Simulation summary

## TiNbCu2 (P-6m2)
DFT-PBE results
remark: doubtful
mean Fermi velocity ⟨v_F⟩: 2.592 10⁵ m/s

## trigonal intermetallic TaNbMo (P3m1)
AM05 results
remark: doubtful
mean Fermi velocity ⟨v_F⟩: 4.894 10⁵ m/s

## hcp La (P63/mmc), -2.25% biaxial strain in the (10-10) plane
DFT-PBE results
remark: doubtful
mean Fermi velocity ⟨v_F⟩: 2.967 10⁵ m/s

## WC-type HfN
WC results
remark: doubtful
mean Fermi velocity ⟨v_F⟩: 3.253 10⁵ m/s

## B2 PdCu, under uniaxial strain of +2% in the [110] direction
DFT (LDA) results
mean Fermi velocity ⟨v_F⟩: 3.672 10⁵ m/s
strain energy: 2.392 meV atom⁻¹
stress along the uniaxial loading direction (positive for tension): 2.959 GPa

## cubic ReO3 (Pm-3m)
DFT-r2SCAN results
mean Fermi velocity ⟨v_F⟩: 8.933 10⁵ m/s
unscreened plasma energy averaged over polarisation directions: 5.860 eV
ρ_0λ averaged over transport directions: 13.00 10⁻¹⁶ Ω m²
experimental value: plasma energy = 5.5 eV

## tetragonal intermetallic ZrTaAl2 (P4/mmm)
DFT-r2SCAN results
remark: doubtful
mean Fermi velocity ⟨v_F⟩: 5.165 10⁵ m/s

## L12 Pd3Pb
DFT-PBEsol results
mean Fermi velocity ⟨v_F⟩: 2.098 10⁵ m/s
Voigt–Reuss–Hill shear modulus: 56.07 GPa
Young's modulus E in the Hill approximation: 150.8 GPa
C11: 214.6 GPa
C12: 134.9 GPa
C44: 70.53 GPa

## AuCu3-type ScIn3 (Pm-3m)
DFT-PBEsol results
remark: doubtful
mean Fermi velocity ⟨v_F⟩: 5.940 10⁵ m/s

## LaIn3 (Pm-3m)
DFT-PBEsol results
remark: doubtful
mean Fermi velocity ⟨v_F⟩: 6.820 10⁵ m/s

## alpha-Ti (P63/mmc), -3.6% biaxial strain in the (0001) plane, other dimensions held
DFT-r2SCAN results
remark: doubtful
mean Fermi velocity ⟨v_F⟩: 3.034 10⁵ m/s

## trigonal intermetallic AgSn3 (P-3m1), constrained to the AgIn3 lattice
AM05 results
remark: doubtful
mean Fermi velocity ⟨v_F⟩: 9.635 10⁵ m/s

## trigonal intermetallic CuAl2 (P-3m1)
DFT-r2SCAN results
remark: doubtful
mean Fermi velocity ⟨v_F⟩: 9.605 10⁵ m/s

## hexagonal titanium germanide (TiGe) (P63/mmc)
DFT-PBEsol results
remark: doubtful
mean Fermi velocity ⟨v_F⟩: 3.199 10⁵ m/s

## hexagonal NiTe
DFT-PBE results
mean Fermi velocity ⟨v_F⟩: 4.759 10⁵ m/s

## trigonal intermetallic IrRhCo2 (P3m1)
revTPSS results
mean Fermi velocity ⟨v_F⟩: 3.533 10⁵ m/s
spin polarization near the Fermi level: 1.00 %
highest spin moment of any atom: 1.761 μB

## hexagonal vanadium tantalum boride (VTaB2) (P-6m2), constrained to the VTaC2 lattice
DFT-PBE results
mean Fermi velocity ⟨v_F⟩: 4.398 10⁵ m/s

## L10 NiCu
DFT-PBE results
mean Fermi velocity ⟨v_F⟩: 2.939 10⁵ m/s

## tetragonal intermetallic Ag2CuAl (I-4m2)
DFT-PBEsol results
remark: doubtful
mean Fermi velocity ⟨v_F⟩: 10.04 10⁵ m/s

## CoTe (P63/mmc)
WC+SOC results
mean Fermi velocity ⟨v_F⟩: 3.675 10⁵ m/s

## hexagonal niobium carbide (NbC) (P63/mmc), constrained to the NbN lattice
DFT-PBE results
remark: doubtful
mean Fermi velocity ⟨v_F⟩: 4.309 10⁵ m/s

## cubic intermetallic ZnPt (Pm-3m)
DFT-PBEsol results
remark: doubtful
mean Fermi velocity ⟨v_F⟩: 6.224 10⁵ m/s

## tetragonal intermetallic GaAu (P4/nmm)
DFT (LDA) results
remark: doubtful
mean Fermi velocity ⟨v_F⟩: 8.455 10⁵ m/s

## hexagonal close-packed Re
DFT-PBEsol results
remark: doubtful
mean Fermi velocity ⟨v_F⟩: 5.163 10⁵ m/s

## SrSi (Cmcm)
optB88-vdW results
remark: doubtful
mean Fermi velocity ⟨v_F⟩: 3.739 10⁵ m/s

## B2 IrAl, under 6 GPa
AM05 results
mean Fermi velocity ⟨v_F⟩: 4.117 10⁵ m/s
unscreened plasma energy averaged over polarisation directions: 4.351 eV
ρ_0λ averaged over transport directions: 23.59 10⁻¹⁶ Ω m²

## hcp Mg, (10-10) plane strained biaxially by +1.5%
PBE+rVV10L results
remark: doubtful
mean Fermi velocity ⟨v_F⟩: 9.426 10⁵ m/s
strain energy: 0.582 meV atom⁻¹

## L12 Ni3Si
DFT-PBEsol results
mean Fermi velocity ⟨v_F⟩: 1.664 10⁵ m/s
unscreened plasma energy averaged over polarisation directions: 1.845 eV
ρ_0λ averaged over transport directions: 24.23 10⁻¹⁶ Ω m²

## TiFe (Pm-3m), on the lattice of TiRu
WC results
mean Fermi velocity ⟨v_F⟩: 3.837 10⁵ m/s
highest spin moment of any atom: 0.000 μB

## rhombohedral InGaNSb (R3m)
DFT-PBEsol results
remark: doubtful
mean Fermi velocity ⟨v_F⟩: 4.490 10⁵ m/s
bare c-axis plasma frequency ω_p,c: 2.105 eV
c-axis resistivity scaling figure of merit (ρ_0λ): 53.80 10⁻¹⁶ Ω m²

## Lu (P63/mmc), at 8 GPa
DFT-r2SCAN results
remark: doubtful
mean Fermi velocity ⟨v_F⟩: 3.538 10⁵ m/s

## D022 VAl3 (I4/mmm), under uniaxial strain of -0.8% in the [110] direction
DFT-PBE results
mean Fermi velocity ⟨v_F⟩: 2.162 10⁵ m/s
strain energy: 0.851 meV atom⁻¹
stress along the uniaxial loading direction (positive for tension): -2.370 GPa